DFT results

Task: estimate the r2SCAN meta-GGA result for Al4Ni2GdCa (Amm2, no. 38).
Answer: magnetic moment 1.0 μB/atom

Task: estimate the r2SCAN meta-GGA result for Ga3Ni8Fe (P4/mmm, no. 123).
Answer: magnetic moment 0.4 μB/atom

Q: What does r2SCAN meta-GGA give for AlYCaSiO6 (Pc, no. 7)?
A: The magnetic moment is 0.0 μB/atom.

Q: What does PBE0 give for O2F2 (C2)?
A: The magnetic moment is 0.0 μB/atom.

Task: estimate the AM05 result for Ba2GdInSe5 (Cmc21) (remark: in its own antiferromagnetic order).
Answer: magnetic moment 0.0 μB/atom

Q: What does r2SCAN meta-GGA give for Cu3BaO4 (Cmmm, no. 65)?
A: The magnetic moment is 0.0 μB/atom.

Q: What does r2SCAN meta-GGA give for ReTlKF6 (P-31c, no. 163)?
A: The magnetic moment is 0.3 μB/atom.

Q: What does r2SCAN meta-GGA give for Ga3NiTi4 (Pmm2, no. 25)?
A: The magnetic moment is 0.1 μB/atom.

Task: estimate the r2SCAN meta-GGA result for IrPt2O6 (Pmn2_1, no. 31).
Answer: magnetic moment 0.0 μB/atom

When PrB4 (P4/mbm) is measured, the saturation moment per atom is 0.42 μB (magnetization).
Q: What does r2SCAN meta-GGA give for PrB4 (P4/mbm, no. 127) (remark: 4f moments left out)?
A: The magnetic moment is 0.0 μB/atom.

Task: estimate the r2SCAN meta-GGA result for InRhNiTi (F-43m, no. 216).
Answer: magnetic moment 0.0 μB/atom

Q: What does r2SCAN meta-GGA give for CuZr2Si (I-4m2, no. 119) (remark: the magnetic order is undecided)?
A: The magnetic moment is 0.0 μB/atom.

Task: estimate the r2SCAN meta-GGA result for PtPd2V (P4/mmm, no. 123) (biaxial ε∥ = -2.4%, (100) plane).
Answer: magnetic moment 0.3 μB/atom

Task: estimate the revPBE result for Heusler Ni2TiGa (Fm-3m).
Answer: magnetic moment 0.0 μB/atom

Q: What does LDA+U give for CoCaF6 (R-3m, no. 166) (using the BaCoF6 cell parameters)?
A: The magnetic moment is 0.6 μB/atom.

Task: estimate the r²SCAN+rVV10 result for Rh2Ru (I4/mmm, no. 139).
Answer: magnetic moment 0.0 μB/atom

Task: estimate the r2SCAN meta-GGA result for Al3PtSc2 (P6_3/mmc, no. 194).
Answer: magnetic moment 0.2 μB/atom

Task: estimate the r2SCAN meta-GGA result for AuIr2Ca6 (Immm, no. 71).
Answer: magnetic moment 0.0 μB/atom

Q: What does r²SCAN+U+rVV10 give for Cd3MnBr8 (R-3m)?
A: The magnetic moment is 0.0 μB/atom.

Task: estimate the r²SCAN+rVV10 result for Mg18YLiSe20 (P3m1, no. 156).
Answer: magnetic moment 0.0 μB/atom

Task: estimate the r²SCAN+U+rVV10 result for TiCO3 (C2/m, no. 12).
Answer: magnetic moment 0.0 μB/atom

Q: What does GGA-PBEsol give for the (100) surface plane of ReCs2FBr5 (I4mm, no. 107) (3.7 Å thick film) (remark: not the ground state)?
A: The magnetic moment is 0.3 μB/atom.

Q: What does GGA-PBEsol give for Ti5Te6Se2 (C2/m, no. 12) (using the Hf5Te6Se2 cell parameters)?
A: The magnetic moment is 0.1 μB/atom.

Q: What does WC give for CoPdRhZr (Pmmm, no. 47)?
A: The magnetic moment is 0.4 μB/atom.

Task: estimate the r2SCAN meta-GGA result for La3Ag3Ga (C2/m).
Answer: magnetic moment 0.1 μB/atom

Task: estimate the r2SCAN meta-GGA result for Gd3NSe3 (Pnma).
Answer: magnetic moment 1.0 μB/atom

Q: What does GGA-PBEsol give for Cr2Ba3S6 (I4/mmm, no. 139)?
A: The magnetic moment is 0.5 μB/atom.

Task: estimate the r2SCAN meta-GGA result for LiSmO2 (P21/c) (remark: 4f moments left out).
Answer: magnetic moment 0.0 μB/atom

Task: estimate the LAK result for Th2S3 (Pnma, no. 62).
Answer: magnetic moment 0.1 μB/atom

Q: What does r2SCAN meta-GGA give for ZnIrMg (Imma, no. 74)?
A: The magnetic moment is 0.0 μB/atom.

Task: estimate the r2SCAN meta-GGA result for LiAm2RuO6 (P21/c).
Answer: magnetic moment 0.9 μB/atom

Task: estimate the r2SCAN meta-GGA result for IrCs4O5 (I4, no. 79).
Answer: magnetic moment 0.0 μB/atom